the lanthanum bismuth indium oxide La$_{24}$BiIn$_7$O$_{48}$ (space group Cm, monoclinic) was studied in r2SCANh, where its net spin moment equals 0.00 μB/atom.
Within r2SCAN+rVV10, CaC$_2$S$_2$O$_6$F$_6$ (space group R$\bar{3}$, rhombohedral) is found to have a hull distance of 152 meV/atom, a cohesive energy per atom of 4.59 eV atom⁻¹ and a density ρ of 2.28 g/cc.
Within GW (G0W0@r2SCAN), downeyite (SeO$_2$) is found to have a theoretical energy gap of 5.48 eV.
Within r2SCAN+rVV10, the sodium uranium oxide Na$_2$UO$_4$ (space group P2/m, monoclinic) is found to have a bulk modulus B$_0$ of 46 GPa.
Within HSE06 + SOC, free holes in sodium platinum sulfide Na$_2$PtS$_2$ (space group Cmc2$_1$, orthorhombic) is found to have a S at carrier concentration 1e+18 cm⁻³ and T = 600 K of 782 μV/K, a S at carrier concentration 1e+19 cm⁻³ and T = 600 K of 584 μV/K, a S at carrier concentration 1e+20 cm⁻³ and T = 600 K of 386 μV/K and a S at carrier concentration 1e+21 cm⁻³ and T = 600 K of 192 μV/K.
MnH2Se2O8 (space group P21/c) was studied in r2SCAN+U, where its elastic stiffness C11 equals 75.7 GPa, its elastic stiffness C12 equals 10.7 GPa, its elastic stiffness C13 equals 16.9 GPa, its elastic stiffness C22 equals 33.9 GPa, its elastic stiffness C23 equals 16.6 GPa and its elastic stiffness C33 equals 60.1 GPa.
Within revTPSS, KInS2 (space group C2/c) is found to have a ΔH$_f$ of -0.99 eV atom⁻¹.
PbTiAs$_2$O$_8$ (space group C2/m, monoclinic) (under biaxial strain of +3% in the (010) plane) was studied in DFT-PBEsol, where its strain energy equals 6.381 meV/atom and its mean in-plane normal stress in the tension-positive convention equals 2.654 GPa.
A tantalum-on-scandium substitution in scandium molybdenum silicide Sc$_2$MoSi$_2$ (space group P4/mbm, tetragonal) (on 1 of 12 sublattice sites) was studied in DFT-PBEsol, where its D(E) averaged from about 0.4 eV below to about 0.4 eV above E$_F$ equals 0.582 states/eV per atom.
Within DFT-r2SCAN, Cr$_4$SbSe$_8$ (space group R$\bar{3}$m, rhombohedral) is found to have a ΔH$_f$ of -0.63 eV atom⁻¹.
Within DFT-HSE06, the actinium chromium sulfide AcCrS$_3$ (space group Pnma, orthorhombic) is found to have a ΔH$_f$ of -1.74 eV atom⁻¹.
Within r2SCAN + SOC, negative charge carriers (e⁻) in filled skutterudite ThRu$_4$P$_{12}$ (remark: The undoped crystal's own electrons and holes change the coefficient by 10 μV/K or more up to 10¹⁹ per cm³ at 300 K, up to 10²⁰ at 600 K and up to 10²⁰ at 900 K, and the second set's often at heavier doping and lower temperature too. Those values, of which some even have their sign reversed, hang on the gap, and on giving electrons and holes the same relaxation time. r2SCAN usually makes a gap too narrow. HSE06 gives these bands a gap of 0.37 eV) is found to have a S at carrier concentration 1e+18 cm⁻³ and T = 900 K of 59 μV/K, a S at carrier concentration 1e+19 cm⁻³ and T = 900 K of 43 μV/K, a S at carrier concentration 1e+20 cm⁻³ and T = 900 K of -138 μV/K and a S at carrier concentration 1e+21 cm⁻³ and T = 900 K of -210 μV/K.
Within DFT-PBEsol, Mo substituting for Sn in chalcopyrite ZnSnAs2 (space group I-42d) (1 in 8) is found to have a theoretical energy gap between occupied and unoccupied states of 0.000 eV.
the palladium bromide PdBr$_2$ (space group C2/c, monoclinic) was studied in DFT-HSE06, where its high-frequency dielectric constant equals 5.05, its refraction index equals 2.25, its birefringence equals 0.774, its electronic zero-frequency reflectivity R(0) equals 0.148 and its electronic polarizability α$_e$ equals 11.0 Å³ per formula unit.
Within HSE06 + SOC, MgSe0.8125Te0.1875/AlP0.125Sb0.875 on GaSb(110) (remark: this method failed a lab check: barrier for electrons) is found to have a ΔE$_c$ (AlP$_{0.125}$Sb$_{0.875}$ relative to MgSe$_{0.8125}$Te$_{0.1875}$) of 0.322 eV.
ZrWSe4 (space group R3m) (1 + 1 superlattice) was studied in rVV10, where its second-order elastic constant C$_{33}$ equals 49.84 GPa, its second-order elastic constant C$_{44}$ equals 10.11 GPa and its Poisson's ratio (Hill) equals 0.290.
RbTeSe (space group C2, monoclinic) was studied in DFT-HSE06, where its theoretical minimum direct energy gap equals 1.24 eV and its theoretical band gap with SOC equals 1.19 eV.
CdGa$_2$O$_4$ spinel was studied in G0W0@r2SCAN, where its theoretical G₀W₀ quasiparticle band gap equals 3.81 eV. Experimentally, it has a band gap of 3.5 eV (powder, diffuse reflectance).
Within DFT-r2SCAN, a lithium-on-molybdenum substitution (site 1 of 2) in δ3-MoN (on 1 of 16 sublattice sites) is found to have a D(E) averaged from about 0.4 eV below to about 0.4 eV above E$_F$ of 0.398 states/eV per atom.
CrOSe (space group C2/m, monoclinic) was studied in DFT-r2SCAN, where its avg. Bader vol. (Cr) equals 9.2 Å3, its avg. Bader vol. (O) equals 11.9 Å3 and its avg. Bader vol. (Se) equals 25.6 Å3.
the lutetium tantalum selenide LuTaSe$_4$ (space group P2/c, monoclinic) was studied in DFT-HSE06, where its unit-cell parameter a equals 6.465 angstrom, its length of lattice vector b equals 6.940 angstrom, its cell parameter along the c axis equals 6.721 angstrom, its density ρ equals 7.604 g/cc, its mean nearest-neighbor separation equals 2.557 angstrom and its lattice parameter β (conventional cell) equals 103.3 deg.
Within r2SCAN+rVV10 with HSE06 band edges, monoclinic AlGa$_3$N$_4$ (010) [wurtzite (11-20)] on a cubic Ba$_2$MgWO$_6$ (111) substrate is found to have a ΔE$_v$ (AlGa$_3$N$_4$ relative to Ba$_2$MgWO$_6$) of 1.20 eV and a ΔE$_c$ (AlGa$_3$N$_4$ relative to Ba$_2$MgWO$_6$) of 0.642 eV.
Negative charge carriers (e⁻) in BaZn(CO$_3$)F$_2$ (space group P6$_3$/m, hexagonal) was studied in HSE06 + SOC, where its S at carrier concentration 1e+18 cm⁻³ and T = 900 K equals -561 μV/K, its S at carrier concentration 1e+19 cm⁻³ and T = 900 K equals -364 μV/K, its S at carrier concentration 1e+20 cm⁻³ and T = 900 K equals -183 μV/K and its S at carrier concentration 1e+21 cm⁻³ and T = 900 K equals -84 μV/K.
Within PBEsol on HSE06 bands + SOC, wurtzite SiGe (space group P6$_3$mc, hexagonal) (at a pressure of 3 GPa) (remark: doubtful: the k-mesh, or the interpolation on it, may be too coarse) is found to have a hole mobility μ$_h$ at 300 K (averaged over directions) of 6073 cm² V⁻¹ s⁻¹, a μ$_h$ (⊥ c, 300 K) of 7806 cm² V⁻¹ s⁻¹ and a hole mobility along the c axis at 300 K of 2607 cm² V⁻¹ s⁻¹.
Interstitial Cl in Sm(SeO3)Cl (space group Pnma) was studied in r2SCAN with HSE06 band edges (remark: further charges may be stable; 4f levels left out), where its E(−1/+1) - E$_{VBM}$ equals 1.65 eV and its E$_{CBM}$ - E(−1/+1) equals 4.39 eV.
Within r2SCAN+rVV10, a monoclinic HfTe$_3$ (10$\bar{1}$)/tetragonal ZnF$_2$ (100) junction is found to have a shortest interatomic distance across the interface of 2.11 angstrom and an interfacial dipole energy of -0.47 eV.
F on O's site next to Si on Y's site in cubic Y2O3 (space group Ia-3) was studied in DFT-r2SCAN, where its E(+2/+3) - E$_{VBM}$ equals -0.19 eV, its E(0/+2) - E$_{VBM}$ equals 3.56 eV, its E(−1/0) - E$_{VBM}$ equals 4.24 eV and its E(−2/−1) - E$_{VBM}$ equals 4.55 eV.
intermetallic Sc$_3$RuIn$_3$Sn$_2$ (space group P$\bar{6}$2m, hexagonal) was studied in DFT-r2SCAN, where its Sc 3d orbital occupancy per atom equals 1.8, its centroid of the occupied Sc 3d PDOS (E$_F$ = 0) equals -1.77 eV, its Ru 4d orbital occupancy per atom equals 7.5, its centroid of the occupied Ru 4d PDOS (E$_F$ = 0) equals -1.82 eV, its In 5s orbital occupancy per atom equals 1.1 and its centroid of the occupied In 5s PDOS (E$_F$ = 0) equals -6.20 eV.
Within r2SCAN0, the cadmium lead tin sulfide Cd$_2$Pb$_3$Sn$_3$S$_8$ (space group Pmm2, orthorhombic) (+1.5% [100] uniaxial strain) is found to have a theoretical E$_g$ (direct) of 0.928 eV.
the strontium bismuth hafnium oxide SrBi$_2$HfO$_6$ (space group R3, rhombohedral) was studied in r2SCAN+D3(BJ) (remark: without LO-TO splitting), where its highest phonon wavenumber at q = 0 (without LO–TO splitting) equals 636 cm⁻¹.
Within DFT-r2SCAN, K2Be2F7 (space group C2/m) is found to have an EFG V$_{zz}$ (K) of 0.57 ×10²¹ V/m², an asymmetry parameter of the electric field gradient at K of 0.53, a magnitude of e²qQ/h at the K site of 0.837 MHz, a highest nuclear quadrupole resonance frequency of potassium of 0.438 MHz, an EFG V$_{zz}$ (Be) of -0.35 ×10²¹ V/m² and an asymmetry parameter of the electric field gradient at Be of 0.49.
Within r2SCAN+rVV10, intermetallic RhAl$_3$ (space group P6$_3$/mmc, hexagonal) is found to have a ΔH$_f$ of -0.68 eV atom⁻¹.